First-principles data

At the r²SCAN+U level, Hg₂Mo₂O₇ (space group P2/c) shows an atomic volume of 15.2 Å^3/atom.
At the r²SCAN level, TiRu₂Pt₂Al₃ (space group P4mm) shows an atomic volume of 14.1 Å^3/atom.
According to HSE06, Sr₂Sc₂Sn₂O (space group I4/mmm) has an atomic volume of 25.2 Å^3/atom.
At the AM05 level, Ni2NbSn (space group Fm-3m) shows an atomic volume of 14.3 Å^3/atom. When Ni2NbSn (Fm-3m) is measured, the volume is 14.74 Å³/atom (diffraction).
At the HSE06 level, NbRh₂ (space group P6₃/mmc) shows an atomic volume of 14.9 Å^3/atom.
At the r²SCAN level, BaYTl2 (space group Amm2) (no spin) shows an atomic volume of 35.2 Å^3/atom.
At the HSE06 level, NbMoRuPt (space group Ama2) shows an atomic volume of 15.3 Å^3/atom.
At the HISS level, Nb2BP (space group P63/mmc) shows an atomic volume of 13.8 Å^3/atom.
According to HSE06, In2AsN (space group P4/mmm) (at 8 GPa) has an atomic volume of 16.8 Å^3/atom.
At the LDA level, Na₃HF₂ (space group Immm) (uniaxial strain ε = -0.8% along [001]) shows an atomic volume of 11.8 Å^3/atom.
According to r²SCAN, CeTaN₂S (space group P4mm) has an atomic volume of 17.7 Å^3/atom.
At the PBEsol level, Ba₇Cu₂₄ZnO₃₂ (space group Fmm2) shows an atomic volume of 14.4 Å^3/atom.
At the r²SCAN level, Ga2Ti5N3 (space group R-3m) shows an atomic volume of 12.2 Å^3/atom.
At the HSE06 level, MgCd₄O₅ (space group I4/m) shows an atomic volume of 12.4 Å^3/atom.
At the r²SCAN level, A-type Y2O3 (space group P-3m1) (-2% uniaxial strain along [11-20]) shows an atomic volume of 13.5 Å^3/atom. Measurements on unstrained Y2O3 (Ia-3) find a volume of 14.81 Å³/atom (diffraction).
According to PET-MAD-S 1.6 (machine-learned potential), Ni₂AgSn₆ (space group C2/m) has an atomic volume of 21.6 Å^3/atom.
According to r²SCAN+D3(BJ), TiNBr (space group R3̄m) has an atomic volume of 16.1 Å^3/atom. In the lab, TiNBr (Pmmn) shows a volume of 18.26 Å³/atom (diffraction).
At the LDA level, CuBr₃ (space group C2/m) shows an atomic volume of 23.3 Å^3/atom.
According to r²SCAN+rVV10, Sr₅Nb₄O₁₅ (space group P3̄c1) has an atomic volume of 13.2 Å^3/atom. In the lab, it shows a volume of 13.30 Å³/atom (293 K, diffraction).
According to HSE06, Cu4Pd2AuSn (space group Amm2) has an atomic volume of 14.5 Å^3/atom.
At the PBEsol level, monoclinic AgSbS₂ (space group C2/c) (starting from the C2/c structure) shows an atomic volume of 22.2 Å^3/atom. When AgSbS2 (C2/c) is measured, the volume is 23.17 Å³/atom (diffraction).
At the r²SCAN level, LaMg₅Zn₂ (space group Immm) shows an atomic volume of 22.8 Å^3/atom.
According to r²SCAN, PdTe (space group Fm3̄m) has an atomic volume of 21.6 Å^3/atom. In the lab, PdTe (P63/mmc) shows a volume of 21.17 Å³/atom (diffraction).
According to r²SCAN+rVV10, In₂TeSe₅ (space group P1) has an atomic volume of 28.3 Å^3/atom.
At the r²SCAN+rVV10 level, MnGeS₃ (space group C2) shows an atomic volume of 22.2 Å^3/atom.
At the r²SCAN+U+rVV10 level, CsBa₂VCl₈ (space group P2/m) shows an atomic volume of 30.7 Å^3/atom.
According to r²SCAN+rVV10, NbVO₄F₂ (space group P2₁) has an atomic volume of 13.0 Å^3/atom.
At the LDA level, In4P3As (space group R-3m) shows an atomic volume of 20.5 Å^3/atom.
According to LDA, 211 MAX phase V₂AlC (-0.5% equibiaxial strain in (112̄0)) has an atomic volume of 11.4 Å^3/atom.
At the EAM (force field) level, Ni2AgAl4 (space group R-3m) shows an atomic volume of 17.8 Å^3/atom.
According to PBEsol, Ga₈As₇Sb (space group I4̄2m) has an atomic volume of 23.4 Å^3/atom.
At the r²SCAN level, Ca₅Ni₃ (space group I4/mcm) shows an atomic volume of 24.6 Å^3/atom.